First-principles data

Task: estimate the DFT (PBE) result for YSeS (P4/nmm).
Answer: enthalpy of formation -1.7 eV per atom

Task: estimate the DFT (r2SCAN) result for the Li-Rh-Pb compound LiRhPb$_6$ (R$\bar{3}$, No. 148).
Answer: enthalpy of formation -0.1 eV per atom

Q: What does DFT (r2SCAN) give for fluorite-type PtAl$_2$ (Fm$\bar{3}$m, No. 225)?
A: The enthalpy of formation is -1.0 eV per atom.
In experiments on it, the formation enthalpy is -0.8706 eV/atom (quoted from the de Boer and Pretorius compilations).

Q: What does DFT (r2SCAN) give for ZnPS$_3$ (P4$_2$, No. 77)?
A: The enthalpy of formation is -0.5 eV per atom.

Q: What does DFT (LDA) give for hafnon (HfSiO$_4$)?
A: The enthalpy of formation is -3.6 eV per atom.
Experimentally, it has a formation enthalpy of -2050.6 kJ/mol (hafnon (zircon structure), 298 K, drop solution calorimetry).

Q: What does DFT (r2SCAN) give for the Cs-Pt-Sn compound CsPtSn (P$\bar{4}$3m, No. 215)?
A: The enthalpy of formation is -0.2 eV per atom.

Q: What does DFT (r2SCAN) give for 2H-LiTaS2 (P63/mmc)?
A: The enthalpy of formation is -1.4 eV per atom.

Task: estimate the r2SCAN+D4 result for SbTeCl9 (P63).
Answer: enthalpy of formation -0.8 eV per atom

Task: estimate the DFT (PBEsol) result for the W-Ru compound W$_3$Ru (Pm$\bar{3}$m, No. 221).
Answer: enthalpy of formation 0.3 eV per atom

Task: estimate the DFT (r2SCAN) result for the hafnium mercury boride Hf$_3$HgB$_4$ (Pmmm, No. 47).
Answer: enthalpy of formation -0.8 eV per atom

Task: estimate the DFT (r2SCAN) result for NaBH$_4$ (R3, No. 146).
Answer: enthalpy of formation -0.4 eV per atom
In experiments on NaBH4 (Fm-3m), the formation enthalpy is -189 kJ/mol (298.15 K, quoted from the HSC 5.1 thermochemical database).

Task: estimate the DFT (r2SCAN) result for the potassium gold sulfide K$_6$Au$_3$S$_2$ (Immm, No. 71).
Answer: enthalpy of formation -0.8 eV per atom

Q: What does optB86b-vdW give for PtTe2 (P-3m1)?
A: The enthalpy of formation is -0.4 eV per atom.
Experimentally, it has a formation enthalpy of -81 kJ/mol (powder, 298.15 K, calorimetry).

Task: estimate the DFT (LDA) result for beta-MoSi$_2$ (P6$_2$22, No. 180).
Answer: enthalpy of formation -0.6 eV per atom
As measured, MoSi2 (I4/mmm) has a formation enthalpy of -137.1 kJ/mol, or -0.4736 eV/atom (298 K, combustion calorimetry).

Task: estimate the HSEsol result for WBr2Cl4 (C2/m).
Answer: enthalpy of formation -0.8 eV per atom

Q: What does DFT (r2SCAN) give for Hf$_4$Ge$_5$Te$_3$ (C2/m, No. 12)?
A: The enthalpy of formation is -0.6 eV per atom.